Calculated properties

At the DD-r2SCANH level, C8H12N4 in P-1 (at 2 GPa) shows a theoretical direct gap E_g,dir of 7.031 eV.

At the r2SCAN level, SnNiHf2 in P21/m, #11 shows a density of states at the Fermi energy including spin-orbit interaction of 0.61 per eV per atom.

At the r2SCAN + SOC level, mobile holes (h⁺) in TaSbF10 in P-1, #2 (remark: The holes are so heavy that they may hop rather than move in bands, which the calculation assumes) shows a Seebeck coefficient (1e+18 cm⁻³ doping, 300 K) of 772 uV/K, a Seebeck coefficient (1e+19 cm⁻³ doping, 300 K) of 574 uV/K, a Seebeck coefficient (1e+20 cm⁻³ doping, 300 K) of 377 uV/K and a Seebeck coefficient (1e+21 cm⁻³ doping, 300 K) of 190 uV/K.

At the r2SCAN level, the (101) Al5Ni2TaTi2 surface in P4/mbm, #127 (film thickness 7.1 Å) shows a surface energy of 2.32 J/m^2.

At the r2SCAN + SOC level, Ba2NF in R-3m (remark: The undoped crystal's own electrons and holes change the coefficient by 10 μV/K or more up to 10¹⁹ per cm³ at 900 K, and the second set's often at heavier doping and lower temperature too. Those values, of which some even have their sign reversed, hang on the gap, and on giving electrons and holes the same relaxation time. r2SCAN usually makes a gap too narrow. HSE06 gives these bands a gap of 1.89 eV) shows a Seebeck coefficient S of the undoped material at 900 K of -615 uV/K.

According to HSE06, Ac2O2S in P-3m1, #164 has a theoretical E_gap of 4.12 eV.

According to r2SCAN + SOC, HgAg2SiSe2S2 in Fmm2, #42 (remark: The undoped crystal's own electrons and holes change the coefficient by 10 μV/K or more up to 10¹⁸ per cm³ at 600 K and up to 10¹⁹ at 900 K, and the second set's often at heavier doping and lower temperature too. Those values, of which some even have their sign reversed, hang on the gap, and on giving electrons and holes the same relaxation time. r2SCAN usually makes a gap too narrow. HSE06 gives these bands a gap of 1.08 eV) has an intrinsic Seebeck coefficient along the c axis at 300 K of -771 uV/K, an intrinsic Seebeck coefficient along the c axis at 600 K of -416 uV/K and an intrinsic Seebeck coefficient along the c axis at 900 K of -286 uV/K.

According to r2SCAN+rVV10, BiLa2N in P4/nmm, #129 has a La 5d partial density of states at the Fermi level per eV per La atom of 0.039, a La 4f partial density of states at the Fermi level per eV per La atom of 0.013, a Bi 6s partial density of states at the Fermi level per eV per Bi atom of 0.00, a Bi 6p partial density of states at the Fermi level per eV per Bi atom of 0.11 and a N 2p partial density of states at the Fermi level per eV per N atom of 0.038.

According to r2SCAN+rVV10, a-ZnO-SnO2 (molar ratio 56:44) (remark: a learned potential made the glass) has a minimum thermal conductivity at 300 K (Cahill-Pohl model) of 0.95 W/m·K, a high-temperature amorphous limit of thermal conductivity (Cahill–Pohl) of 1.1 W/m·K, a longitudinal sound velocity v_l of 5.14 km s⁻¹ and a shear-wave velocity V_S of 2.59 km s⁻¹.

According to r2SCAN+rVV10, BSeS in P-1 has an elastic modulus c45 of 1.5 GPa, an elastic modulus c46 of -1.7 GPa and an elastic modulus c56 of -2.4 GPa.

According to PBEsol, Ag2GeSiTe4 in Fmm2, #42 has a mean atomic volume of 29.6 Å³ per atom.

According to r2SCAN, RuMg2RaH8 in P42/mmc, #131 has an average Bader charge of Ra of 1.52 e, an average Bader charge of Mg of 1.67 e, an average Bader charge of Ru of -0.13 e and an average Bader charge of H of -0.59 e.

According to GW (G0W0@r2SCAN), delafossite CrCuO2 has a quasiparticle residue at the top of the valence band of 0.68 and a renormalisation factor Z at the conduction-band minimum of 0.71.

At the r2SCAN level, Rh5Y3B2 in P4/mbm, #127 shows a bare Drude plasma energy of 4.15 eV, a lowest principal unscreened plasma frequency of 3.50 eV, an energy of the lowest plasmon mode of 12.07 eV, a localised surface plasmon Q factor (−ε_1/ε_2) for 633 nm light of 0.15, a solar absorptance α_s (opaque) of 44 % and a light transmittance τ_v of a 10 nm layer of 32 %.

At the r2SCAN level, ZrTa2C2 in R-3m shows a net magnetization of 0.00 μB per atom.

According to HSE06, PdPt3Si2 in C222, #21 has a lowest ω_opt(Γ) (< 0 if imaginary) of 87.06 cm⁻¹.

At the HSE06 level, a neutral Ga vacancy defect (next to 1 N) in Ga3N2P in P3m1, #156 (24-atom host supercell) shows an electronic DOS in a window of about ±0.4 eV centered on the Fermi energy of 0.132 states/eV per atom.

According to r2SCAN shifted to the HSE06 gap, NaC3O3N3H3Cl in P63/mmc, #194 has a long-wavelength index of refraction of 1.64, a clamped-ion dielectric permittivity ε(∞) of 2.70, a refractive index at 589 nm of 1.66, an optical anisotropy Δn in the long-wavelength limit of 0.285, a birefringence at a wavelength of 589 nm of 0.304 and a V-number of 42.

At the r2SCAN level, Rh2MnHf in P4/mmm, #123 shows a mean atomic volume of 15.6 Å³ per atom.

At the r2SCAN level, Rh5PdGa6 in Immm shows a Rh 4d partial density of states at the Fermi level per eV per Rh atom of 0.66, a Pd 4d partial density of states at the Fermi level per eV per Pd atom of 0.40, a Ga 4s partial density of states at the Fermi level per eV per Ga atom of 0.074 and a Ga 4p partial density of states at the Fermi level per eV per Ga atom of 0.24.

At the r2SCAN level, the (001) Pt2La5O12 surface in C2/m, #12 (terminated by La over 2 O) shows a vacuum work function of 2.34 eV.

At the HSE06 level, the (10-10) RhZrAs surface in P-62m, #189 (film thickness 11.5 Å) shows a theoretical E_gap of 0.00 eV.

According to r2SCAN, Zn6Fe in Fm-3m, #225 (FM) has a theoretical E_gap of 0.00 eV.

According to r2SCAN+U, PaFe2AcO8 in I-4m2, #119 has a distance to the convex hull of 183 meV/atom, a density of 6.59 g cm⁻³ and a SOC-corrected formation energy of -2.556 eV per atom.

According to r2SCAN, NbCuTe2 in P21/m, #11 has a DOS at the Fermi level of 0.34 per eV per atom.

According to AM05, NbWTi2C4 in R3m (remark: doubtful: it includes the strain energy of another functional's geometry) has a ΔE_f of -0.59 eV per atom.

According to r2SCAN, Cr2MnAg2S6 in C2/m, #12 has a mean atomic spin moment of manganese including its induced spin density of 3 μB and a mean atomic spin moment of chromium including its induced spin density of 3 μB.

At the HSE06 level, HgKBr in P4/nmm, #129 shows a theoretical E_gap of 0.00 eV.

In the lab, La3Ni2O6 (I4/mmm) at ambient pressure shows a volume of 13.83 Å³/atom (298 K, diffraction). According to BEEF-vdW, La3Ni2O6 in I4/mmm (at 4 GPa) has a mean atomic volume of 13.8 Å³ per atom.

According to r2SCAN, Ni6RhPd in P4/mmm has an abs. cross section per particle volume (small sphere in water, 400–700 nm) of 13 μm²/μm³ and an abs. cross section per particle volume (small sphere in water, 700–1350 nm) of 3.2 μm²/μm³.

At the r2SCAN level, Mg3Sr5 in P4/mmm, #123 shows a width of the energy range where the principal components of Re ε differ in sign of 0.00 eV and an absorptive part ε_2 of the interband dielectric function averaged from 800 to 2500 nm of 21.

At the r2SCAN level, the (213) Mg2AgLaF8 surface in I4/mmm, #139 shows a surface energy of 0.16 J/m^2.